formula; space group; system; experiment; theory; remark; volume [A^3/atom]
Hf₄IrZn₃; Pmmm; -; -; PBEsol; -; 17
FeCoB; P4/mbm; -; -; r²SCAN; -; 9
AgNCO; P2₁/m; -4.5% uniaxial strain along [100]; unstrained AgNCO (P21/m): volume = 14.89 Å³/atom (diffraction); LDA; doubtful: it relaxed to a cell whose proportions differ from the given one's by over 8%; 13
HfPd₂Ga₂; Pmmn; -; -; r²SCAN; -; 16
Cd₄Zn₂Se₃STe₂; Cm; -; -; MACE-MPA-0 (machine-learned potential); -; 30
LaAgZnIn; F-43m; -; -; r²SCAN; -; 23
CaPtCN; P4/nmm; -; -; vdW-DF3-opt2; -; 13
Au₄InSb₃; Cmmm; +1.5% biaxial strain in the (010) plane; -; r²SCAN; -; 24